Computed values

formula  symmetry  system  method  remark  result  measured
matlockite PbFCl  -  -  DFT (PBEsol)  -  volume 20 Å³/atom  volume 20.31 Å³/atom (diffraction)
Bi2 Te3  -  ultrathin sheet, bilayer, one layer rotated by 180°, Te directly above Te  rSCAN  -  calculated smallest direct gap 1.203 eV  -
LaRhIn2  Cmcm  -  DFT (r2SCAN)  -  volume 23 Å³/atom  volume 22.85 Å³/atom (diffraction)
NaBa3Bi4O12  Im-3m  -  DFT (r2SCAN)  -  calculated band gap 0.0 eV  -
LiI·H₂O  Pmma  -  DFT (r2SCAN)  -  electronic permittivity by r2SCAN 3.15  -
3C-GaP  -  +3% [110]/[001] shear strain  PBEsol+D3(BJ)  doubtful  mean electron effective mass 0.33 m_e  unstrained GaP (zincblende, F-43m): electron mass 0.34 m_e
Tl2MgSc4S8  P2/m  -  HSE06 with spin-orbit coupling  -  calculated band gap 1.5 eV  -
Ba2 Cl2 S4 W1  C2  -  r2SCAN+rVV10  -  formation energy -1.8 eV/atom  -
zinc-blende BP  F-43m  -  r2SCAN, of the electrons alone, at long wavelengths  -  refractive index 2.957; birefringence 0.000  refractive index 3 (at 632.8 nm, 298 K, Brewster angle)
O2 Pr1 Rb1  R3̄m  -  hybrid DFT (HSE06)  4f levels left out  calculated least direct gap 4.77 eV  -
Ag1 In1 S4 Si1  I4̄  -  r2SCAN+rVV10  -  net magnetic moment 0.0 μB/atom  -
Bi1 I1 O6 Zr1  P2₁/c  -  r2SCAN+rVV10  -  net magnetic moment 0.0 μB/atom  -
C2 Nb1  P6/mmm  -  DFT (PBE)  -  density of states within about 0.2 eV of the Fermi level 0.456 states/eV per atom; mean Fermi velocity 8.099 10⁵ m/s  -
HoPd2In  Fm-3m  -  r2SCAN, Reuss's bound at 300 K  -  Reuss bulk modulus at 300 K by r2SCAN 110.5 GPa  -
Au3Cd  I4/mmm  -  DFT (r2SCAN)  -  density 16.19 g/cm³; energy above competing phases -6 meV/atom; cohesive energy 2.99 eV/atom; states at Fermi level 0.27 per eV per atom  -
Os2 Sc1  P6₃/mmc  substitutional Zr on the Sc site, with 25% zirconium  DFT (r2SCAN)  -  density of states within about 0.4 eV of the Fermi level 0.861 states/eV per atom  -
Ta  Im-3m  -1% biaxial strain in the (001) plane  spline MEAM (force field)  -  volume 18 Å³/atom  unstrained Ta (Im-3m): volume 18.01 Å³/atom (diffraction)
Hf1 N2 Ta1  P6̄m2  -  PET-OMAD-S (machine-learned potential)  -  volume 11 Å³/atom  -
ordered Zr₀.₂₅Hf₀.₇₅N  C2/m  -  DFT (r2SCAN)  -  calculated band gap 0.0 eV  -
H4 N2 O3  Cmm2  -  hybrid DFT (HSE06)  -  calculated band gap 5.2 eV  -
Sb4Se3S3  P2/m  sheet, 1 layer  optB88-vdW  -  cleavage energy 0.4 J/m2  -
As1 B2 Sb1  R3m  ε_[0001] = +0.75%, uniaxial  mBJ  -  mean electron effective mass 0.32 m_e  -
RbZn4As3  R-3m  -  r2SCAN+rVV10  -  formation energy -0.4 eV/atom  -
Al2 N1 P1  R3m  -  DFT-LDA  without LO-TO splitting  highest zone-center phonon frequency 655 cm-1  -
Ru1 Ta2 W1  P4/mmm  (110) slab, 6.7-Å-thick slab  WC  doubtful: it includes the strain energy of another functional's geometry  surface energy 3.2 J/m2  -
Ca3NGe  Pm-3m  -  DFT (PBEsol)  -  Poisson's ratio (Hill average) 0.224; longitudinal speed of sound in a polycrystal 5.987 km/s; transverse speed of sound in a polycrystal 3.573 km/s; elastic Debye temperature 422.8 K  -
δ-NbH₂  -  [001] axis strained by +2.4%, remaining dimensions unchanged  PET-OMat-S (machine-learned potential)  -  lowest optical phonon at the zone centre (negative if imaginary) 1029 cm⁻¹  -
Cs2 F6 Mn1 Zn1  P4/mmm  -  DFT (r2SCAN)  -  shear modulus 35 GPa; Young's modulus 91 GPa  -
Br2 Cl1 Li1 Sr1  Pnma  -  DD-r2SCANH with spin-orbit coupling  -  calculated band gap 7.7 eV  -
Np1 O3 Rb1  Pm3̄m  -  DFT (r2SCAN)  -  formation energy -2.9 eV/atom  -
Ni2 Si1  I4/mmm  -  DFT (PBEsol)  -  density of states within about 0.2 eV of the Fermi level 0.412 states/eV per atom; mean Fermi velocity 6.453 10⁵ m/s; shear modulus (Hill average) 49.14 GPa; Young's modulus (Hill average) 135.4 GPa; elastic constant C11 228.3 GPa; elastic constant C12 160.3 GPa  Ni2 Si1 (Pnma): Young's modulus 160.88 GPa
NbCo3B2  P6/mmm  -  DFT (PBE)  -  net magnetic moment 0.0 μB/atom  -